Within SevenNet-l3i5 (machine-learned potential), a neutral Pt-on-Zr antisite (4-fold site) in Zr6PtGe2 (P31m) (27-atom cell, from the pure elements) is found to have a formation energy of -0.37 eV.

Within HSE06, strontium nitride (R-3c) is found to have a calculated band gap of 1.01 eV.

The (110) surface of NaAlO2 (Pna21) was studied in r²SCAN+rVV10, where its surface ionization potential equals 4.00 eV.

Within r²SCAN+rVV10, silver indium tin telluride (Ag2InSnTe4) (I-42m) is found to have an interband ε2 at 3 eV of 6.3 and an interband ε2 at 5 eV of 9.7.

Within r²SCAN+U, copper cobalt fluoride (CuCoF6) (P-1) is found to have a shear modulus of 42.3 GPa, a tensile modulus of 94.2 GPa, a Poisson ratio of 0.11, a mass per unit volume of 4.27 g cm⁻³, a hydrostatic bulk modulus of 34.4 GPa and an AU of 2.7.

Within r2SCAN, diboron trisulfide (R3) is found to have an enthalpy of formation of -0.47 eV per atom. As measured, B2S3 (phase not stated) has a formation enthalpy of -252.4 kJ/mol (298 K).

Within r2SCAN, molybdenum diarsenide (C2/m) (+0.8% equibiaxial strain in (001)) (remark: without LO-TO splitting) is found to have a maximum zone-center phonon frequency (no LO-TO splitting) of 295 cm⁻¹.

KCdGeAs2 (P-1) was studied in r²SCAN+rVV10, where its V/N equals 25.9 Å^3/atom. When it is measured, the volume is 26.13 Å³/atom (173 K, diffraction).

P-type transport in Be2SeS (P-4m2) was studied in HSE06 + spin-orbit coupling, where its absolute Seebeck coefficient S(T = 600 K) at doping level N = 1e+18 cm⁻³ equals 597 μV K⁻¹, its absolute Seebeck coefficient S(T = 600 K) at doping level N = 1e+19 cm⁻³ equals 401 μV K⁻¹, its absolute Seebeck coefficient S(T = 600 K) at doping level N = 1e+20 cm⁻³ equals 224 μV K⁻¹ and its absolute Seebeck coefficient S(T = 600 K) at doping level N = 1e+21 cm⁻³ equals 94 μV K⁻¹.

Within HSE12s, intermetallic NbPd2 (Immm) (pressurized to 3 GPa) is found to have a V/N of 15.2 Å^3/atom.

intermetallic CaLaCuGa (F-43m) was studied in r2SCAN, where its color coordinate L* equals 81, its a* value equals -4, its CIE b* equals -3 and its C*ab equals 5.

Within r2SCAN, intermetallic WCo2Ni6 (C2/m) is found to have a bulk resistivity times mean free path along the axis where the product is largest of 13.8 ×10⁻¹⁶ Ω m² and a charge-current spin polarization Pj of -4 %.

monolayer GeS stacked on monolayer BiOI was studied in r²SCAN+rVV10 with HSE06 band edges, where its conduction band lineup (GeS measured from BiOI) equals 1.674 eV.

Fm-3m Ni(100) on I4/mmm TaNi2(001) was studied in r²SCAN+rVV10, where its interface separation energy equals 4.37 J m⁻², its minimum distance across the interface d_min equals 2.20 Å and its contact potential equals -0.207 eV.

Within r2SCAN, vacancy-assisted diffusion of substitutional Be on B sites in zinc-blende boron arsenide (F-43m) (q=-4) (remark: The guest and the vacancy have formal charges of one sign, so they may repel, and be kept together only by the definition; In r2SCAN a form with the empty site further from the guest, or the host further rearranged, lies up to 0.3 eV below the lowest compact form; The r2SCAN search in 216 sites also met a path whose top is at only about 3.1 eV) is found to have a 3D migration barrier of 3.58 eV and a maximum saddle-point energy of jumps in which the solute moves of 1.90 eV.

Within PBEsol, Mo on the Cu site in copper(I) oxide (Pn-3m) (1 out of 32) is found to have a substitution energy of 2.34 eV.

β-Ga2O3(100) covered by ZrPd3 was studied in r2SCAN, where its specific interfacial energy equals -0.16 J m⁻².

LiCdPSe4 (I-4) was studied in r²SCAN+rVV10, where its hole effective mass mh* in the (001) plane equals 0.89 m0 and its c-axis hole effective mass equals 0.99 m0.

lithium thallium scandium fluoride (LiTl2ScF6) (Fm-3m) was studied in r2SCAN, where its calculated min. direct gap (incl. SOC) equals 4.62 eV.

A random mixed crystal of Pd(S0.75Se0.25)2 (Pbca) was studied in HSE06, where its calculated band gap equals 0.85 eV.

A (100)-oriented surface of barium copper oxide (BaCu2O4) (Pnma) was studied in r²SCAN+rVV10, where its surface ionization energy (IE) calculated with a semilocal XC functional equals 5.71 eV and its surface electron affinity (semilocal DFT) equals 4.50 eV.

The 155Gd Mössbauer spectrum of GdBi4O8 (Cm) was studied in r2SCAN, where its Gd isomer shift relative to the SmPd3 source equals 0.51 mm/s, its electric quadrupole interaction parameter eQV_zz for gadolinium equals 3.43 mm/s, its Gd-site Vzz equals 7.80 ×10²¹ V/m² and its asymmetry parameter of the electric field gradient at Gd equals 0.13.

Within r²SCAN+U, Na2MnU2(C2O4)6·4H2O (P-1) is found to have a mean Bader effective charge QB of Na of 0.91 e, a mean Bader effective charge QB of Mn of 1.62 e, a mean Bader effective charge QB of U of 2.81 e, a mean Bader effective charge QB of H of 0.64 e, a mean Bader effective charge QB of C of 1.76 e and a mean Bader effective charge QB of O of -1.26 e.

Within r2SCAN, intermetallic Y4MgZn2Ga (R-3m) is found to have a mean imaginary part of the interband dielectric function from 800 to 2500 nm of 16.

Mn on W's site in W2MoSe2S4 (P-6m2) was studied in r²SCAN+rVV10 with HSE06 band edges, where its emission FWHM at 300 K for hole capture in charge state -1 equals 0.17 eV.

Within r2SCAN, SrMg2Ni (Cmcm) (remark: metallic, and in good metals electrons carry most of the heat) is found to have a B/G ratio of 1.95, a longitudinal wave velocity of 4.26 km/s, a transverse sound velocity of 2.35 km/s, an average elastic wave velocity vm of 2.62 km/s, a Debye temperature (ΘD) of 269 K and a lower limit of lattice thermal conductivity of 0.60 W/mK.

Within r2SCAN, AgGaAl4S8 (P-42m) is found to have a phonon mean-free-path at a normalised accumulated thermal conductivity of 0.5 at 300 K (Peierls–Boltzmann equation, r²SCAN) of 16.6 nm, a mean κ_lat at 300 K with no phonon–isotope scattering (r2SCAN phonon BTE) of 3.62 W/mK and a τ_4ph⁻¹/τ_tot⁻¹ for heat-carrying modes (r2SCAN-BTE, T = 300 K) of 13.4 %.

Within r2SCAN, titanium vanadium beryllium germanide (Ti47VBeGe47) (Pm) is found to have a V/N of 15.8 Å^3/atom.

intermetallic Sr3ZnAl (Cmcm) was studied in r²SCAN+rVV10, where its V/N equals 34.6 Å^3/atom.

a NiSb2(010) [Pnnm]/4H SiC(11-20) stack was studied in r²SCAN+rVV10 (remark: this method failed a lab check: work of separation), where its interface separation energy equals 1.73 J m⁻².

Within PET-MAD-S 1.6 (machine-learned potential), mercury zinc telluride (HgZn4Te5) (R3m) (uniaxially strained by +1% along [0001]) is found to have a V/N of 30.0 Å^3/atom.

Within r²SCAN+rVV10, LiNdTi2O6 (Pmc21) (remark: 4f moments left out) is found to have a magnetic moment per atom of 0.00 μ_B/atom.